DFT results

compound, space group, method, remark, Pugh's ductility index (B/G), compressional wave velocity [km s⁻¹], transverse elastic wave velocity vt [km s⁻¹], average speed of sound [km s⁻¹], θD [K], minimum lattice thermal conductivity κ_min [W/(m K)], measured
Zr2V4Al3N3, "C2/c, #15", r2SCAN, "metallic, and in good metals electrons carry most of the heat", 1.28, 7.73, 4.78, 5.27, 670, 1.8, -
Ta3V8W, "P3m1, #156", r2SCAN, "metallic, and in good metals electrons carry most of the heat", 2.79, 5.52, 2.72, 3.06, 371, 1.0, -
Y4SnTe3, Cmmm, r²SCAN+rVV10, "metallic, and in good metals electrons carry most of the heat", 1.74, 4.30, 2.45, 2.72, 263, 0.54, -
V8Cr2Co, "C2/m, #12", r2SCAN, "metallic, and in good metals electrons carry most of the heat", 3.44, 6.61, 3.02, 3.41, 438, 1.3, -
Ti2Co3Sn2, "R3m, #160", r2SCAN, "metallic, and in good metals electrons carry most of the heat", 2.07, 5.56, 3.02, 3.37, 405, 1.1, -
L10 CuAu, "P4/mmm, #123", r2SCAN, "metallic, and in good metals electrons carry most of the heat", 5.58, 3.63, 1.38, 1.56, 191, 0.60, -
Fe8RuS8, Fm-3m, r2SCAN, -, 1.95, 5.48, 3.02, 3.37, 396, 1.0, -
TlCu2O2(SeO4)2, C2/m, r2SCAN, "metallic, and in good metals electrons carry most of the heat", 1.54, 3.04, 1.79, 1.98, 240, 0.61, -
MoCrP2, "P6_3/mmc, #194", r2SCAN, "metallic, and in good metals electrons carry most of the heat", 1.30, 6.76, 4.17, 4.60, 563, 1.4, -
AgSb(SO4)2, "R-3, #148", r2SCAN, -, 2.65, 3.87, 1.94, 2.18, 277, 0.79, -
Hf2MoAl, "P4/mmm, #123", r2SCAN, "metallic, and in good metals electrons carry most of the heat", 2.07, 4.58, 2.48, 2.77, 311, 0.76, -
hexagonal gallium nitride, -, r2SCAN, -, 1.72, 7.56, 4.33, 4.81, 636, 1.8, "longitudinal speed of sound = 8 km/s (wurtzite), transverse speed of sound = 4.44 km/s (from the single-crystal elastic constants), mean speed of sound = 4.939 km/s (single crystal, average of measured single-crystal elastic constants), Debye temperature = 600 K (wurtzite)"
La7GeP5, Cmcm, r²SCAN+rVV10, "metallic, and in good metals electrons carry most of the heat", 1.88, 4.63, 2.58, 2.88, 279, 0.58, -
Lu2ZrO5, "Cmcm, #63", r2SCAN, -, 2.77, 5.70, 2.82, 3.16, 382, 1.0, -
C13H13CuN3O3, "P2_1, #4", r²SCAN+rVV10, -, 2.21, 3.56, 1.89, 2.12, 294, 0.89, -
TaNi12Ge3, P4/mmm, r2SCAN, "metallic, and in good metals electrons carry most of the heat", 2.16, 5.91, 3.16, 3.53, 469, 1.4, -
CuFeCrS4, P4122, r2SCAN, -, 2.11, 5.98, 3.23, 3.60, 422, 1.1, -
Y6Se3S2, "R-3m, #166", r²SCAN+rVV10, "metallic, and in good metals electrons carry most of the heat", 2.01, 5.07, 2.77, 3.09, 320, 0.71, -
CaHfZrIr2, "I-4m2, #119", r2SCAN, "metallic, and in good metals electrons carry most of the heat", 3.72, 4.09, 1.82, 2.05, 217, 0.54, -
Ba2InAl4Ge3, P-4m2, r2SCAN, "metallic, and in good metals electrons carry most of the heat", 2.33, 4.12, 2.15, 2.41, 248, 0.56, -
Zr3Bi, "P2_1/m, #11", r2SCAN, "metallic, and in good metals electrons carry most of the heat", 2.31, 4.07, 2.13, 2.38, 245, 0.55, -
Y4PtTe3, Cmmm, r²SCAN+rVV10, "metallic, and in good metals electrons carry most of the heat", 1.88, 3.94, 2.20, 2.45, 239, 0.50, -
PtO(PO4), "C2/c, #15", r2SCAN, "metallic, and in good metals electrons carry most of the heat", 1.62, 5.38, 3.13, 3.48, 459, 1.3, -
SrTiRhP2, "I-4m2, #119", r2SCAN, "metallic, and in good metals electrons carry most of the heat", 2.64, 4.88, 2.45, 2.75, 304, 0.75, -
MgZnSeS, "P3m1, #156", r2SCAN, -, 2.57, 5.01, 2.54, 2.84, 299, 0.70, -
YTiO3, "Cc, #9", r²SCAN+U, -, 2.00, 7.09, 3.88, 4.33, 552, 1.5, -
Zn4MnTe5, Cm, r²SCAN+rVV10, -, 2.33, 3.77, 1.97, 2.21, 215, 0.46, -
Sr3TeO6, R-3, r2SCAN, -, 2.62, 5.43, 2.73, 3.06, 360, 0.95, -
La4Cu3Zn, Pmm2, r2SCAN, "metallic, and in good metals electrons carry most of the heat", 4.00, 3.20, 1.39, 1.57, 159, 0.39, -
Ba2AuZnGe2, "P-6m2, #187", r2SCAN, "metallic, and in good metals electrons carry most of the heat", 1.74, 3.59, 2.05, 2.27, 223, 0.46, -
IrGe4, "P3_121, #152", r2SCAN, "metallic, and in good metals electrons carry most of the heat", 1.77, 4.85, 2.75, 3.06, 351, 0.85, "Debye temperature = 357.8 K (calorimetric, low-temperature specific heat)"
BaBe2Si2O7, "Pnma, #62", r2SCAN, -, 1.41, 6.72, 4.05, 4.48, 597, 1.7, -